formula & space group & case & method & γ [mJ/(mol K²)] & measured \\
\hline
vanadium(IV) carbide (VC) & P6$_3$/mmc & started as wurtzite & PBEsol+DMFT & 4.004 & VC (Fm-3m): Sommerfeld coefficient = 3.14 mJ/(mol K²) (nearly stoichiometric composition) \\
Mo$_2$CSi & Pmn2$_1$ & - & PBEsol+DMFT & 5.892 & - \\
V$_6$CN$_5$ & Amm2 & - & PBEsol+DMFT & 6.78 & - \\
VSn$_2$Se$_6$ & C2/m & - & PBEsol+DMFT & 34.299 & - \\
K$_2$YRuO$_6$ & Fm$\bar{3}$m & - & PBEsol+DMFT & 16.72 & - \\
Fe$_5$SbAs$_3$ & Imm2 & +6.75% shear strain between [001] and [100] & PBEsol+DMFT & 93.06 & - \\
VP4 & C2/m & - & PBEsol+DMFT & 7.535 & - \\
modified-fluorite ruthenium oxide (RuO2) & - & - & PBEsol+DMFT & 9.435 & RuO2 (P42/mnm): Sommerfeld coefficient = 5.13 mJ/(mol K²) (from 1.1 to 10 K, from the heat capacity, on a single crystal) \\
Ti2CrSi2 & P4/mbm & - & PBEsol+DMFT & 6.660 & - \\
Ir$_2$Co$_3$ & I4/mmm & - & PBEsol+DMFT & 46.365 & - \\
Z phase (NbCrN) & - & - & PBEsol+DMFT & 3.021 & - \\
CoSn$_4$ & P4/nbm & - & PBEsol+DMFT & 5.970 & - \\
YZr$_2$Ni$_2$ & I4/mmm & - & PBEsol+DMFT & 10.100 & - \\
Fe7Ni3 & C2/m & - & PBEsol+DMFT & 196.4 & - \\
Y$_2$Co$_4$SiGeAs$_2$ & Amm2 & - & PBEsol+DMFT & 47.91 & - \\
LuNi$_5$ & P6/mmm & +3% uniaxial strain along [0001], other dimensions held & PBEsol+DMFT & 43.566 & - \\